Simulation summary

cubic Ba₂ZrSnO₆ (Fm3̄m, no. 225) was studied in r²SCAN, where its lattice constant a equals 8.331 Å, its density equals 6.669 g/cm³ and its mean distance to the nearest neighbour equals 2.248 Å. triclinic C₁₄H₁₂N₂O₄ (P1̄, no. 2) was studied in HSE06+D3, where its lattice constant a equals 3.847 Å, its lattice constant b equals 8.850 Å, its lattice constant c equals 9.646 Å, its density equals 1.495 g/cm³, its mean distance to the nearest neighbour equals 1.131 Å and its shortest distance from O to its first shell of neighbours equals 1.054 Å. Experimentally, it has a = 3.804, b = 8.874, c = 9.876 Å (single crystal, 150 K, single-crystal diffraction, on the paper's own axes). triclinic Hf₂ZrSnS₈ (P1, no. 1) (at p = 0.5 GPa) was studied in r2SCAN+D3(BJ), where its lattice constant a equals 6.892 Å, its lattice constant b equals 7.265 Å, its lattice constant c equals 11.23 Å, its density equals 5.114 g/cm³, its mean distance to the nearest neighbour equals 2.532 Å and its shortest distance from Zr to its first shell of neighbours equals 2.539 Å. Within r²SCAN, tetragonal LaRh₂Cu₄ (I4/mmm, no. 139) is found to have a lattice constant a of 6.389 Å and a lattice constant c of 5.194 Å. triclinic Cd₂SnPbPAs₃ (P1, no. 1) (+2% (001) biaxial strain) was studied in GGA-PBEsol, where its lattice constant a equals 6.190 Å, its lattice constant b equals 6.231 Å, its lattice constant c equals 7.333 Å, its density equals 5.893 g/cm³, its mean distance to the nearest neighbour equals 2.596 Å and its shortest distance from Sn to its first shell of neighbours equals 2.545 Å. triclinic WSeTe (P1̄, no. 2) (C2/m ordering) was studied in r2SCAN+D3(BJ), where its lattice constant a equals 3.359 Å, its lattice constant b equals 6.235 Å, its lattice constant c equals 7.669 Å, its density equals 9.096 g/cm³ and its mean distance to the nearest neighbour equals 2.615 Å. Silicon at the tellurium position (Si_Te) in beta-GaTe (6.25% Si-doped) was studied in r2SCAN+D3(BJ), where its lattice constant a equals 4.074 Å, its lattice constant c equals 16.68 Å, its mean distance from the doped site to its 3 nearest neighbours equals 2.360 Å and its change in volume per atom equals -1.669 %. orthorhombic RbBeCl₃ (Cmc2₁, no. 36) (+2.4% strain applied along the [001] axis) was studied in r²SCAN, where its lattice constant a equals 6.886 Å, its lattice constant b equals 13.45 Å, its lattice constant c equals 5.898 Å, its density equals 2.442 g/cm³, its mean distance to the nearest neighbour equals 2.275 Å and its shortest distance from Rb to its first shell of neighbours equals 3.366 Å. Within r²SCAN, hafnium at the niobium position (Hf_Nb) (site 1 of 2) in monoclinic Nb₆C₅ (1 out of 18) is found to have a lattice constant a of 5.496 Å, a lattice constant b of 9.513 Å, a lattice constant c of 5.488 Å, a mean distance from the doped site to its 5 nearest neighbours of 2.244 Å and a change in volume per atom of 0.566 %. zinc-blende CuF was studied in revTPSS, where its lattice constant a equals 4.790 Å. ZnCd5S2Te4 (P3m1) was studied in r²SCAN, where its lattice constant a equals 4.420 Å, its lattice constant c equals 21.77 Å, its density equals 5.417 g/cm³, its mean distance to the nearest neighbour equals 2.638 Å and its mean distance from S to its 4 nearest neighbours equals 2.591 Å. Zr₂SnC MAX phase was studied in BLYP, where its lattice constant a equals 3.435 Å and its lattice constant c equals 14.825 Å. In the lab, it shows a = 3.358, c = 14.57 Å (211 MAX phase). Within vdW-DF-cx, OsO4 (C2/c) is found to have a lattice constant a of 9.718 Å, a lattice constant b of 4.636 Å, a lattice constant c of 8.886 Å and a cell angle β of 116.75 degrees. PbB4O7 (Pmn21) was studied in B3LYP, where its lattice constant a equals 10.962 Å, its lattice constant b equals 4.493 Å and its lattice constant c equals 4.284 Å. Measurements on it find a = 10.86, b = 4.463, c = 4.251 Å (293 K, diffraction, on the paper's own axes). Ru2NiAl3 (P4/mmm) (+1.6% uniaxial strain along [001]) was studied in r²SCAN, where its lattice constant a equals 2.963 Å, its lattice constant c equals 8.820 Å, its density equals 7.331 g/cm³, its mean distance to the nearest neighbour equals 2.546 Å, its shortest distance from Al to its first shell of neighbours equals 2.533 Å and its longest distance from Al to its first shell of neighbours equals 2.963 Å. Within r²SCAN, monoclinic Y₂OS₂ (P2₁/c, no. 14) is found to have a lattice constant a of 8.281 Å, a lattice constant b of 6.891 Å and a lattice constant c of 6.865 Å. As measured, Y2OS2 (P21/c) has a = 8.255, b = 6.885, c = 6.853 Å (293 K, X-ray diffraction, on the paper's own axes). Zirconium at the niobium position (Zr_Nb) in trigonal Nb₂C (P3̄m1, no. 164) (1 out of 18) was studied in r²SCAN, where its lattice constant a equals 3.141 Å, its lattice constant c equals 5.001 Å, its mean distance from the doped site to its 3 nearest neighbours equals 2.278 Å and its change in volume per atom equals 0.968 %. Within GGA-PBEsol, Ga substituting for Si in ZrFe10Si2 (C2/m) (1 in 4) is found to have a lattice constant a of 9.370 Å, a lattice constant b of 8.118 Å, a lattice constant c of 4.639 Å, a mean distance from the doped site to its 10 nearest neighbours of 2.484 Å and a change in volume per atom of 1.333 %. Within r²SCAN, cubic Rh₂NiGe (Fm3̄m, no. 225) is found to have a lattice constant a of 5.917 Å, a density of 10.81 g/cm³, a mean distance to the nearest neighbour of 2.562 Å and a shortest distance between two atoms of 2.562 Å. Sulfur at the selenium position (S_Se) (site 4 of 5) in monoclinic ordered CdSe₀.₈₇₅Te₀.₁₂₅ (Pm, no. 6) (1 out of 14) was studied in r²SCAN, where its lattice constant a equals 7.122 Å, its lattice constant b equals 8.731 Å, its lattice constant c equals 7.555 Å, its mean distance from the doped site to its 4 nearest neighbours equals 2.555 Å and its change in volume per atom equals -0.799 %. Tungsten at the molybdenum position (W_Mo) in A15 Mo₃Ge (Pm3̄n, no. 223) (8.33% W-doped) was studied in r²SCAN, where its lattice constant a equals 4.936 Å, its mean distance from the doped site to its 14 nearest neighbours equals 2.866 Å and its change in volume per atom equals 0.078 %. Within vdW-DF-cx, CaC2-type BaC₂ is found to have a lattice constant a of 4.319 Å and a lattice constant c of 7.193 Å. Measurements on it find a = 4.41, c = 7.07 Å (CaC2 type). Within HSE, silver at the yttrium position (Ag_Y) in beta-Y₂Si₂O₇ (C2/m, no. 12) (25% Ag-doped) is found to have a lattice constant a of 6.797 Å, a lattice constant b of 8.907 Å, a lattice constant c of 4.729 Å, a mean distance from the doped site to its 6 nearest neighbours of 2.209 Å and a change in volume per atom of -2.018 %. Within revTPSS, orthorhombic Zn₂PN₃ (Cmc2₁, no. 36) is found to have a lattice constant a of 9.355 Å, a lattice constant b of 5.475 Å and a lattice constant c of 4.940 Å. Experimentally, it has a = 9.418, b = 5.44, c = 4.948 Å (powder X-ray diffraction, on the paper's own axes).